First-principles data

NbVSn (space group I4mm) was studied in r²SCAN, where its absorption of a small sphere in water (400 to 700 nm) equals 10 μm²/μm³ and its absorption of a small sphere in water (700 to 1350 nm) equals 3.5 μm²/μm³.

calcium magnesium molybdenum nitride (CaMg<sub>2</sub>MoN<sub>4</sub>) (space group Pmn2<sub>1</sub>, No. 31) was studied in r²SCAN, where its bulk over shear modulus equals 2.36, its longitudinal sound speed equals 7.08 km/s, its transverse sound speed equals 3.68 km/s, its mean sound speed equals 4.12 km/s, its Debye temperature equals 509 K and its minimum lattice thermal conductivity equals 1.4 W/(m K).

Within r²SCAN, LaRh<sub>3</sub>BP (space group Cmcm, No. 63) is found to have an electrons per atom (filled shells, La 5d) of 1.9, a band centre from the Fermi level (filled shells, La 5d) of -3.06 eV, an electrons per atom (filled shells, La 4f) of 0.2, a band centre from the Fermi level (filled shells, La 4f) of -2.07 eV, an electrons per atom (filled shells, Rh 4d) of 8.2 and a band centre from the Fermi level (filled shells, Rh 4d) of -3.29 eV.

the Nb-W compound NbW<sub>3</sub> (space group P4/mmm, No. 123) was studied in GGA-PBEsol, where its resistivity at 300 K equals 4 μΩ cm.

Within r²SCAN, tantalum boride (Ta<sub>3</sub>B<sub>2</sub>) (space group P4/mbm, No. 127) is found to have a highest phonon frequency of 614 cm-1, a mean phonon frequency of 317 cm-1, a Debye temperature of the mean phonon frequency of 609 K, a widest phonon gap of 249 cm-1, a zero point energy of 59.0 meV/atom and an isochoric specific heat at 298 K of 0.177 J/(g K).

the La-Sc-Ir compound LaScIr<sub>4</sub> (space group F-43m, No. 216) was studied in r²SCAN, where its states at the Fermi level per eV per atom of its element (La 5d) equals 0.44, its states at the Fermi level per eV per atom of its element (La 4f) equals 0.031, its states at the Fermi level per eV per atom of its element (Sc 3d) equals 0.23 and its states at the Fermi level per eV per atom of its element (Ir 5d) equals 0.47.

Experimentally, RuSbAs (loellingite, Pnnm) has a density of 8.45 g/cm³ (298 K). RuSbAs (space group P2<sub>1</sub>/c, No. 14) was studied in r²SCAN+rVV10, where its density equals 8.71 g/cm³, its energy above competing phases equals 20 meV/atom and its cohesive energy equals 4.55 eV/atom.

ordered GaAl<sub>0.5</sub>In<sub>0.5</sub>Se<sub>3</sub> (space group Cm, No. 8) was studied in SevenNet-0+D3(BJ) (machine-learned potential), where its formation energy equals -0.6 eV/atom.

Within r²SCAN, a (0 1 0)-oriented ordered Sr<sub>2</sub>Sn<sub>0.125</sub>Si<sub>0.875</sub>O<sub>4</sub> surface (space group P1, No. 1) is found to have a surface energy of 0.8 J/m2.

Within r²SCAN+rVV10, CoPt(001) grown on AlSb(100) (remark: this method failed a lab check: work of separation) is found to have a work of separation of 3.22 J/m².

Sc<sub>4</sub>SnCSb (space group Cmcm, No. 63) was studied in r²SCAN, where its absorption of a small sphere in water (400 to 700 nm) equals 13 μm²/μm³ and its absorption of a small sphere in water (700 to 1350 nm) equals 5.6 μm²/μm³.

strontium zirconium antimonide (SrZrSb) (space group I4/mmm, No. 139) was studied in DFT-LDA, where its density of states within about 0.2 eV of the Fermi level equals 0.911 states/eV per atom.

Within dielectric-dependent PBE0, amorphous Hf0.7Mg0.3O1.7 on 4H-SiC (remark: a learned potential made the glass) is found to have a calculated insulator gap of 6.089 eV.

cyanospinel potassium zinc cyanide was studied in HSE, where its calculated band gap equals 7.8 eV.

Within r²SCAN+rVV10, Rb2KCaCl5 (space group Immm) is found to have an electron density of states mass of 0.49 m_e, an effective density of conduction states at 300 K of 8.7e+18 per cm³, a distance to the next conduction band of 1.15 eV, a hole mass of 2.4 m_e, a hole density of states mass of 9.0 m_e and an effective density of valence states at 300 K of 6.8e+20 per cm³.

Within HSE, bismuth copper nickel selenide (BiCuNiSe<sub>3</sub>) (space group P2<sub>1</sub>2<sub>1</sub>2<sub>1</sub>, No. 19) is found to have a calculated band gap of 1.1 eV.

Within r²SCAN, titanium nickel antimonide (TiNiSb) (space group F-43m, No. 216) is found to have a colour CIELAB (L*) of 74, a colour CIELAB (a*) of -2, a colour CIELAB (b*) of -3 and a colour CIELAB (C*) of 4.

Within r²SCAN, calcium magnesium bismuth nitride (Ca<sub>2</sub>MgBiN) (space group P4/mmm, No. 123) is found to have a rms displacement along one axis at 298 K (Ca) of 0.089 Å, a rms displacement along one axis at 298 K (Mg) of 0.117 Å, a rms displacement along one axis at 298 K (Bi) of 0.090 Å and a rms displacement along one axis at 298 K (N) of 0.081 Å.

Experiment gives unstrained CdGa2Se4 (I-4) a highest zone-centre phonon of 257 cm⁻¹ (single crystal, room-temperature Raman). cadmium gallium selenide (CdGa<sub>2</sub>Se<sub>4</sub>) (space group P-42m, No. 111) (keeping the ZnGa<sub>2</sub>Se<sub>4</sub> lattice) was studied in GGA-PBEsol (remark: without LO-TO splitting), where its highest zone-center phonon equals 271 cm-1.

Within GGA-PBEsol, Cs<sub>2</sub>SnBr<sub>4</sub>I<sub>2</sub> (space group I4/mmm, No. 139) is found to have an electron effective mass of 0.28 m_e.

Within PET-OMat-S (machine-learned potential), AuPbSb (space group F-43m) is found to have a longitudinal speed of sound in a polycrystal of 2.502 km/s, a transverse speed of sound in a polycrystal of 0.828 km/s and an elastic Debye temperature of 92.28 K.

lithium cobalt gallium selenide (LiCo<sub>2</sub>GaSe<sub>4</sub>) (space group I-42m, No. 121) was studied in GGA-PBEsol, where its lowest optical phonon at the zone centre (negative if imaginary) equals 78.87 cm⁻¹.

A randomly mixed alloy of Sn<sub>0.619</sub>Zr<sub>0.381</sub>O<sub>2</sub> (space group P4<sub>2</sub>/mnm, No. 136) was studied in r²SCAN, where its formation energy equals -2.5 eV/atom.

Electrons in AgSnVO5 (space group C2/c) was studied in HSE06 + spin-orbit coupling, where its Seebeck coefficient at 300 K (doping 1e+18 per cm³) equals -517 μV/K, its Seebeck coefficient at 300 K (doping 1e+19 per cm³) equals -320 μV/K, its Seebeck coefficient at 300 K (doping 1e+20 per cm³) equals -141 μV/K and its Seebeck coefficient at 300 K (doping 1e+21 per cm³) equals -37 μV/K.